Calculated properties

Compound, Symmetry, Method, Result, lab value
dimolybdenum carbide, "R-3m, rhombohedral", r2SCAN meta-GGA, superconducting gap 0.31 meV; gap spread 49 %; London penetration depth 40 nm; coherence length 270 nm; Sommerfeld coefficient with phonon enhancement 5.1 mJ/(K² mol of formula units); states of both spins at Fermi level 0.48 per eV per atom, "Mo2C (α-Mo2C, orthorhombic, carbon ordered, Pbcn): Sommerfeld coefficient 6.81 mJ/(mol K²)"
hcp rhenium, "P63/mmc, hexagonal", r2SCAN meta-GGA, superconducting gap 0.99 meV; gap spread 62 %; London penetration depth 35 nm; coherence length 80 nm; Sommerfeld coefficient with phonon enhancement 3.0 mJ/(K² mol of formula units); states of both spins at Fermi level 0.70 per eV per atom, Sommerfeld coefficient 2.4 mJ/(mol K²)
NbGe2, P6222, r2SCAN meta-GGA, superconducting gap 0.91 meV; gap spread 22 %; London penetration depth 74 nm; coherence length 49 nm; Sommerfeld coefficient with phonon enhancement 6.8 mJ/(K² mol of formula units); states of both spins at Fermi level 0.57 per eV per atom, "Sommerfeld coefficient 7.35 mJ/(mol K²) (by heat capacity, on a single crystal)"
Mo3S4, R-3, r2SCAN meta-GGA, superconducting gap 3.0 meV; gap spread 18 %; London penetration depth 180 nm; coherence length 5.6 nm; Sommerfeld coefficient with phonon enhancement 23 mJ/(K² mol of formula units); states of both spins at Fermi level 0.61 per eV per atom, "Sommerfeld coefficient 28 mJ/(mol K²) for Mo6S8 (Chevrel, heat capacity)"
LaPtGe, "I41md, tetragonal", PBEsol+SOC, superconducting gap 0.69 meV; gap spread 47 %; London penetration depth 93 nm; coherence length 57 nm; Sommerfeld coefficient with phonon enhancement 7.8 mJ/(K² mol of formula units); states of both spins at Fermi level 0.59 per eV per atom, "Sommerfeld coefficient 7.11 mJ/(mol K²) (from 3.2 to 7.7 K, by heat capacity, on a polycrystal)"
YCu2, "Imma, orthorhombic", r2SCAN meta-GGA, superconducting gap 0.11 meV; London penetration depth 56 nm; coherence length 550 nm; Sommerfeld coefficient with phonon enhancement 6.6 mJ/(K² mol of formula units); states of both spins at Fermi level 0.62 per eV per atom; plasma energy 4.3 eV, "Sommerfeld coefficient 8.19 mJ/(mol K²) (from 1.5 to 300 K, from the heat capacity, on a polycrystal)"
CsCl-type LaMg, -, r2SCAN meta-GGA, superconducting gap 0.26 meV; gap spread 38 %; London penetration depth 70 nm; coherence length 180 nm; Sommerfeld coefficient with phonon enhancement 8.7 mJ/(K² mol of formula units); states of both spins at Fermi level 1.14 per eV per atom, Sommerfeld coefficient 6.8 mJ/(mol K²) (specific heat)
alpha-WB, I41/amd, r2SCAN meta-GGA, superconducting gap 0.19 meV; gap spread 48 %; London penetration depth 40 nm; coherence length 530 nm; Sommerfeld coefficient with phonon enhancement 1.9 mJ/(K² mol of formula units); states of both spins at Fermi level 0.28 per eV per atom, Sommerfeld coefficient 2.12 mJ/(mol K²)
SrPd2P2, "I4/mmm, tetragonal", r2SCAN meta-GGA, superconducting gap 0.18 meV; gap spread 96 %; London penetration depth 49 nm; coherence length 530 nm; Sommerfeld coefficient with phonon enhancement 6.4 mJ/(K² mol of formula units); states of both spins at Fermi level 0.36 per eV per atom, "Sommerfeld coefficient 6.15 mJ/(mol K²) (by low-temperature heat capacity, on a single crystal)"
YPtIn, "P-62m, hexagonal", r2SCAN meta-GGA, superconducting gap 0.42 meV; gap spread 37 %; London penetration depth 64 nm; coherence length 120 nm; Sommerfeld coefficient with phonon enhancement 10 mJ/(K² mol of formula units); states of both spins at Fermi level 0.89 per eV per atom, "Sommerfeld coefficient 6.69 mJ/(mol K²) (roughly, on a single crystal)"
RuB2, Pmmn, r2SCAN meta-GGA, superconducting gap 0.074 meV; gap spread 150 %; London penetration depth 64 nm; coherence length 1000 nm; Sommerfeld coefficient with phonon enhancement 1.8 mJ/(K² mol of formula units); states of both spins at Fermi level 0.18 per eV per atom, "Sommerfeld coefficient 1.65 mJ/(mol K²) (from 0.085 to 3 K, from the heat capacity, on a polycrystal)"